Calculated properties

PBEsol run on ordered In0.25Ga0.75P0.5As0.5 (P-4m2, #115) finished: lowest optical phonon at the zone centre (negative if imaginary) = 51.53 cm⁻¹, mean linear thermal expansion coefficient at 300 K = 5.432 10⁻⁶/K, mean Grüneisen parameter at 300 K = 0.702, heat capacity at constant pressure at 300 K = 45.70 J/(mol K), entropy at 298.15 K = 62.68 J/(mol K)
PET-OMAD-S (machine-learned potential) run on Ca2BaSb2 (P-3m1, #164) finished: lowest optical phonon at the zone centre (negative if imaginary) = 70.58 cm⁻¹, mean linear thermal expansion coefficient at 300 K = 11.52 10⁻⁶/K, thermal expansion coefficient across the c axis at 300 K = 13.99 10⁻⁶/K, thermal expansion coefficient along the c axis at 300 K = 6.581 10⁻⁶/K, mean Grüneisen parameter at 300 K = 0.982, heat capacity at constant pressure at 300 K = 122.35 J/(mol K)
PET-OMAD-S (machine-learned potential) run on AlCuNiZr (F-43m, #216) finished: lowest optical phonon at the zone centre (negative if imaginary) = 114.4 cm⁻¹, mean linear thermal expansion coefficient at 300 K = 12.96 10⁻⁶/K, mean Grüneisen parameter at 300 K = 1.993, heat capacity at constant pressure at 300 K = 95.56 J/(mol K), entropy at 298.15 K = 134.48 J/(mol K)
r2SCAN run on BaCaSe2 (R-3m) finished: lowest optical phonon at the zone centre (negative if imaginary) = 94.48 cm⁻¹, mean linear thermal expansion coefficient at 300 K = 14.07 10⁻⁶/K, thermal expansion coefficient across the c axis at 300 K = 14.36 10⁻⁶/K, thermal expansion coefficient along the c axis at 300 K = 13.50 10⁻⁶/K, mean Grüneisen parameter at 300 K = 1.455, heat capacity at constant pressure at 300 K = 98.52 J/(mol K)
r2SCAN run on CdIn2SiO6 (R-3) finished: lowest optical phonon at the zone centre (negative if imaginary) = 102.4 cm⁻¹, mean linear thermal expansion coefficient at 300 K = 4.351 10⁻⁶/K, mean Grüneisen parameter at 300 K = 0.789, heat capacity at constant pressure at 300 K = 187.6 J/(mol K), entropy at 298.15 K = 190.4 J/(mol K)
r2SCAN run on Al3Ag (Pmmm, #47) finished: lowest optical phonon at the zone centre (negative if imaginary) = 98.68 cm⁻¹, mean linear thermal expansion coefficient at 300 K = 18.85 10⁻⁶/K, heat capacity at constant pressure at 300 K = 96.96 J/(mol K), entropy at 298.15 K = 127.60 J/(mol K)
r2SCAN run on ordered Sn0.25Si0.75O2 (C2/m, #12) finished: lowest optical phonon at the zone centre (negative if imaginary) = 183.8 cm⁻¹, mean linear thermal expansion coefficient at 300 K = 4.414 10⁻⁶/K, mean Grüneisen parameter at 300 K = 1.270, heat capacity at constant pressure at 300 K = 45.90 J/(mol K), entropy at 298.15 K = 31.59 J/(mol K)
PET-OMAD-S (machine-learned potential) run on GaPdLi2 (F-43m, #216) finished: lowest optical phonon at the zone centre (negative if imaginary) = 158.1 cm⁻¹, mean linear thermal expansion coefficient at 300 K = 19.18 10⁻⁶/K, mean Grüneisen parameter at 300 K = 1.561, heat capacity at constant pressure at 300 K = 90.16 J/(mol K), entropy at 298.15 K = 112.64 J/(mol K)
PET-OMAD-S (machine-learned potential) run on Zn2SrP2 (P-3m1, #164) finished: lowest optical phonon at the zone centre (negative if imaginary) = 86.93 cm⁻¹, mean linear thermal expansion coefficient at 300 K = 11.66 10⁻⁶/K, thermal expansion coefficient across the c axis at 300 K = 16.50 10⁻⁶/K, thermal expansion coefficient along the c axis at 300 K = 1.988 10⁻⁶/K, mean Grüneisen parameter at 300 K = 1.236, heat capacity at constant pressure at 300 K = 117.05 J/(mol K)
PET-OMAD-S (machine-learned potential) run on PbSnGe2 (P-4m2, #115) finished: lowest optical phonon at the zone centre (negative if imaginary) = 20.81 cm⁻¹, mean linear thermal expansion coefficient at 300 K = 3.304 10⁻⁶/K, mean Grüneisen parameter at 300 K = 0.326, heat capacity at constant pressure at 300 K = 96.12 J/(mol K), entropy at 298.15 K = 178.72 J/(mol K)
PBEsol run on ordered Sn0.75Si0.25O2 (Cmmm, #65) finished: lowest optical phonon at the zone centre (negative if imaginary) = 118.3 cm⁻¹, mean linear thermal expansion coefficient at 300 K = 3.955 10⁻⁶/K, mean Grüneisen parameter at 300 K = 0.911, heat capacity at constant pressure at 300 K = 53.97 J/(mol K), entropy at 298.15 K = 48.21 J/(mol K)
PBEsol run on AuF (I4_1/amd, #141) finished: lowest optical phonon at the zone centre (negative if imaginary) = 48.47 cm⁻¹, mean linear thermal expansion coefficient at 300 K = 7.336 10⁻⁶/K, mean Grüneisen parameter at 300 K = 0.276, heat capacity at constant pressure at 300 K = 45.58 J/(mol K), entropy at 298.15 K = 81.32 J/(mol K)
PET-OMAD-S (machine-learned potential) run on Cu3Al (Pmmm, #47) finished: lowest optical phonon at the zone centre (negative if imaginary) = 151.3 cm⁻¹, mean linear thermal expansion coefficient at 300 K = 15.57 10⁻⁶/K, mean Grüneisen parameter at 300 K = 1.954, heat capacity at constant pressure at 300 K = 95.12 J/(mol K), entropy at 298.15 K = 122.16 J/(mol K); vs measured: Cu3Al (phase not stated): heat capacity = 96.4 J/(mol K) (298 K)
PET-OMAD-S (machine-learned potential) run on InCaN (P4/nmm, #129) finished: lowest optical phonon at the zone centre (negative if imaginary) = 104.9 cm⁻¹, mean linear thermal expansion coefficient at 300 K = 13.10 10⁻⁶/K, thermal expansion coefficient across the c axis at 300 K = 14.54 10⁻⁶/K, thermal expansion coefficient along the c axis at 300 K = 10.24 10⁻⁶/K, mean Grüneisen parameter at 300 K = 1.445, heat capacity at constant pressure at 300 K = 67.14 J/(mol K)
PBEsol run on α-MgSO4, 7.5 GPa finished: lowest optical phonon at the zone centre (negative if imaginary) = 150.5 cm⁻¹, mean linear thermal expansion coefficient at 300 K = 8.452 10⁻⁶/K, mean Grüneisen parameter at 300 K = 1.005, heat capacity at constant pressure at 300 K = 93.90 J/(mol K), entropy at 298.15 K = 82.20 J/(mol K); vs measured: MgSO4 (Cmcm) at ambient pressure: linear thermal expansion coefficient = 12.5 10⁻⁶/K (300 K, neutron powder diffraction); MgSO4 (Pnma) at ambient pressure: standard entropy = 91.62 J/(mol K) (298.15 K, critical compilation of calorimetric data); MgSO4 (phase not stated) at ambient pressure: heat capacity = 23.06 cal/(mol K) (298 K)
PET-OMAD-S (machine-learned potential) run on Ag2SrS2 (P-3m1, #164) finished: lowest optical phonon at the zone centre (negative if imaginary) = 65.25 cm⁻¹, mean linear thermal expansion coefficient at 300 K = 22.25 10⁻⁶/K, thermal expansion coefficient across the c axis at 300 K = 20.20 10⁻⁶/K, thermal expansion coefficient along the c axis at 300 K = 26.36 10⁻⁶/K, mean Grüneisen parameter at 300 K = 2.255, heat capacity at constant pressure at 300 K = 124.55 J/(mol K)